Computed values

Within hybrid DFT (HSE06), an Al atom occupying a Ti lattice site in tetragonal TiZn₂O₄ is found to have a transition level above valence band (+1/-1) of 0.83 eV and a transition level below conduction band (+1/-1) of 3.33 eV.
Within hybrid DFT (HSE06), VZr₃C₂N₂ [P6̄m2, #187] is found to have a density of states within about 0.2 eV of the Fermi level of 0.329 states/eV per atom.
F-43m CdS(110) on Fddd Sc2Te3(001) was studied in r2SCAN+rVV10 with HSE06 band edges, where its valence offset (film less substrate) equals -1.93 eV and its conduction offset (film less substrate) equals -0.15 eV.
YAu2Al [Fm-3m] was studied in DFT (LDA) (remark: without LO-TO splitting), where its highest zone-center phonon frequency equals 203 cm-1.
A Ga self-interstitial in AlGaO₃ [R32, #155] (growth conditions giving the lowest defect formation energy) was studied in r2SCAN with HSE06 band edges (remark: further charges may be stable), where its formation energy with Fermi level at valence band top (charge +3) equals -5.91 eV and its formation energy with Fermi level at valence band top (charge +1) equals 3.03 eV.
HgZn₅SSe₅ [R3, #146] was studied in DFT-PBEsol, where its hole mass (harmonic mean over directions) equals 0.222 m_e.
Within DFT-PBEsol, ordered BeS₀.₅Se₀.₅ [P4̄m2, #115] ((100) in-plane biaxial strain of +1%) is found to have a lowest optical phonon at the zone centre (negative if imaginary) of 179.8 cm⁻¹, a mean lattice thermal conductivity at 300 K of 76.50 W/(m K), a lattice thermal conductivity across the c axis at 300 K of 83.39 W/(m K), a lattice thermal conductivity along the c axis at 300 K of 62.71 W/(m K) and a mean lattice thermal conductivity at 300 K with a single isotope of each element of 103.1 W/(m K).
BiPr [P4/mmm, #123] was studied in r2SCAN+rVV10, where its permittivity at 633 nm (ε1) equals 5.6 and its permittivity at 633 nm (ε2) equals 19.
CrCsTe₂ [C2/m, #12] was studied in hybrid DFT (HSE06), where its calculated band gap equals 0.8 eV.
AlCu₂Sr [P6₃/mmc, #194] was studied in DFT (r2SCAN), where its quadrupole coupling size (Cu) equals 32.5 MHz, its highest NQR line (Cu) equals 16.3 MHz, its field gradient Vzz (Al) equals 3.72 ×10²¹ V/m², its field gradient's asymmetry (Al) equals 0.00, its quadrupole coupling size (Al) equals 13.2 MHz and its highest NQR line (Al) equals 3.96 MHz.
Within DFT (r2SCAN), stannite-type InZn₂CuS₄(110) is found to have a surface energy of 0.5 J/m2.
Within DFT (r2SCAN), Au₂BaGeSe₃S [P1, #1] (remark: signs depend on the cell's orientation) is found to have a second-harmonic coefficient (d22) of 3.35 pm/V, a second-harmonic coefficient (d33) of -2.52 pm/V, a second-harmonic coefficient (d31) of 1.65 pm/V and a second-harmonic coefficient (d14) of -0.26 pm/V.
Within DFT-PBEsol, CuNi₂Ti₃ [P3̄m1, #164] is found to have a formation energy of -0.3 eV/atom.
Holes in ScYN₂ [P4/mmm, #123] was studied in r2SCAN + spin-orbit coupling (remark: The undoped crystal's own electrons and holes change the coefficient by 10 μV/K or more up to 10¹⁹ per cm³ at 600 K and up to 10¹⁹ at 900 K, and the second set's often at heavier doping and lower temperature too. Those values, of which some even have their sign reversed, hang on the gap, and on giving electrons and holes the same relaxation time. r2SCAN usually makes a gap too narrow. HSE06 gives these bands a gap of 0.97 eV), where its Seebeck coefficient at 900 K (doping 1e+18 per cm³) equals -94 μV/K, its Seebeck coefficient at 900 K (doping 1e+19 per cm³) equals 105 μV/K, its Seebeck coefficient at 900 K (doping 1e+20 per cm³) equals 275 μV/K and its Seebeck coefficient at 900 K (doping 1e+21 per cm³) equals 132 μV/K.
Within r2SCAN+rVV10, Pd₂Ba₃Sb₄ [C2/m, #12] is found to have an elastic constant (C46) of 1.5 GPa.
Within DFT-PBEsol, CuRhPt2Al4 [P4mm] is found to have a lowest optical phonon at the zone centre (negative if imaginary) of 65.68 cm⁻¹.
AlNSeBr₃ [P2₁/c, #14] was studied in r2SCAN+rVV10, where its volume equals 28 Å³/atom.
Co₆ZrAs₄ [P6̄m2, #187] was studied in DFT (r2SCAN), where its nearest neighbours (Co–As) equals 2.27 Å and its nearest neighbours (Zr–As) equals 2.84 Å.
UGe2 [Cmmm] (+4.5% biaxial strain in the (100) plane) was studied in DFT-PBEsol, where its lattice constant a equals 3.899 Å, its lattice constant b equals 14.23 Å, its lattice constant c equals 4.365 Å, its density equals 10.51 g/cm³, its mean distance to the nearest neighbour equals 2.815 Å and its shortest distance from U to its first shell of neighbours equals 2.869 Å. When UGe2 (Cmmm) is measured, a = 4.018, b = 15.083, c = 4.098 Å (single crystal, X-ray diffraction, on the paper's own axes).
Ga₃Au₂Mg₄ [P1̄, #2] was studied in DFT (r2SCAN), where its mean Bader charge (Mg) equals 1.55 e, its mean Bader charge (Au) equals -2.03 e and its mean Bader charge (Ga) equals -0.72 e.
amorphous Si₁₁.₆Y₉.₅Ta₉.₂Al₃.₇O₆₆ was studied in a learned potential, where its density equals 4.747 g/cm³, its number density equals 71.632 atoms/nm³ and its mean coordination of the cations equals 5.209.
A F-on-Se antisite in La₂OSeF₂ [R3̄m, #166] was studied in r2SCAN with HSE06 band edges (remark: further charges may be stable), where its unpaired electrons (charge +1) equals 0.00 and its unpaired electrons (charge 0) equals 1.
Holes in MoYN₃ [Ama2, #40] was studied in r2SCAN + spin-orbit coupling (remark: The undoped crystal's own electrons and holes change the coefficient by 10 μV/K or more up to 10¹⁸ per cm³ at 900 K, and the second set's often at heavier doping and lower temperature too. Those values hang on the gap, and on giving electrons and holes the same relaxation time. r2SCAN usually makes a gap too narrow. HSE06 gives these bands a gap of 1.98 eV), where its Seebeck coefficient at 300 K (doping 1e+18 per cm³) equals 661 μV/K, its Seebeck coefficient at 300 K (doping 1e+19 per cm³) equals 463 μV/K, its Seebeck coefficient at 300 K (doping 1e+20 per cm³) equals 274 μV/K and its Seebeck coefficient at 300 K (doping 1e+21 per cm³) equals 120 μV/K.
IrCuBa₂O₆ [I4/m, #87] was studied in r2SCAN and HSE06, where its static dielectric constant equals 25.
Within hybrid DFT (HSE06), neutral interstitial F in Sr₃GeN₃ [R3̄, #148] (periodic cell with 28 atoms) is found to have a calculated widest gap near the Fermi level of 0.847 eV and a calculated gap between filled and empty levels of 0.000 eV.
V₃ScO₆ [R3, #146] was studied in DFT-PBEsol, where its volume equals 10 Å³/atom.
Within r2SCAN+rVV10, C14H12N4O4 [Pc] is found to have a nearest neighbours (H–N) of 1.02 Å, a nearest neighbours (C–H) of 1.08 Å, a nearest neighbours (C–O) of 1.23 Å, a nearest neighbours (O–N) of 1.23 Å, a nearest neighbours (C–N) of 1.36 Å and a nearest neighbours (C–C) of 1.37 Å.
La₂Ge₂Se [R3̄m, #166] was studied in hybrid DFT (HSE06), where its density of states within about 0.2 eV of the Fermi level equals 0.258 states/eV per atom.
WNb [Fd3̄m, #227] (under uniaxial strain of -3% in the [001] direction, other dimensions fixed) was studied in hybrid DFT (HSE06), where its density of states within about 0.2 eV of the Fermi level equals 0.549 states/eV per atom, its mean Fermi velocity equals 8.377 10⁵ m/s, its energy relative to the unstrained cell equals 21.23 meV/atom and its uniaxial stress, positive in tension equals -14.25 GPa.
half-Heusler NbCoSb [F-43m] was studied in r2SCAN + spin-orbit coupling, where its orbital moments (spins along a, Nb) equals -0.018 μB and its orbital moments (spins along a, Co) equals 0.026 μB.
Within a model fitted to full electron-phonon transport (PBEsol, on bands fitted to HSE06's, with spin-orbit coupling), wurtzite GaN [P63mc] is found to have a best power factor with holes, as a mean over directions, by a model fitted to full matrix elements of 29 μW/(cm K²).
Tb3WB7 [Cmcm] was studied in DFT (r2SCAN), where its colour CIELAB (L*) equals 71, its colour CIELAB (a*) equals -1, its colour CIELAB (b*) equals 1 and its colour CIELAB (C*) equals 2.